Computed values

[DFT (r2SCAN)] CuNi2Zr (Cmcm): cell volume per atom = 13.3 Å^3/atom
[DFT (r2SCAN)] Na4SbH (Cmc21): cell volume per atom = 23.0 Å^3/atom
[DFT (r2SCAN)] AuCs2ICl6 (C2/m): cell volume per atom = 35.8 Å^3/atom
[MACE-MPA-0 (machine-learned potential)] TiLiTe2 (P-3m1): cell volume per atom = 23.6 Å^3/atom
[vdW-DF3-opt2] Ag2K2Cl (P4/mmm): cell volume per atom = 27.4 Å^3/atom
[DFT (r2SCAN)] Mo8Cu4Gd4K7O40 (P1): cell volume per atom = 15.6 Å^3/atom
[DFT (PBE)] PdNiK2F6 (I4/m): cell volume per atom = 14.7 Å^3/atom
[r²SCAN+rVV10] Cs2S (Fm-3m): cell volume per atom = 43.8 Å^3/atom [experimental value: Cs2S (Pnma): volume = 39.93 Å³/atom (diffraction)]
[r²SCAN+rVV10] FeSeBr7 (Pc): cell volume per atom = 33.3 Å^3/atom [experimental value: volume = 34.04 Å³/atom (diffraction)]
[BLYP] Cr3Si-type PtV3: cell volume per atom = 14.5 Å^3/atom [experimental value: volume = 13.89 Å³/atom (diffraction)]
[DFT (PBEsol)] CaMg2Bi2 (P-3m1): cell volume per atom = 29.5 Å^3/atom [experimental value: volume = 29.76 Å³/atom (diffraction)]
[DFT (PBE)] SrSi2 (P-3m1): cell volume per atom = 23.7 Å^3/atom [experimental value: SrSi2 (P4332): volume = 23.04 Å³/atom (diffraction)]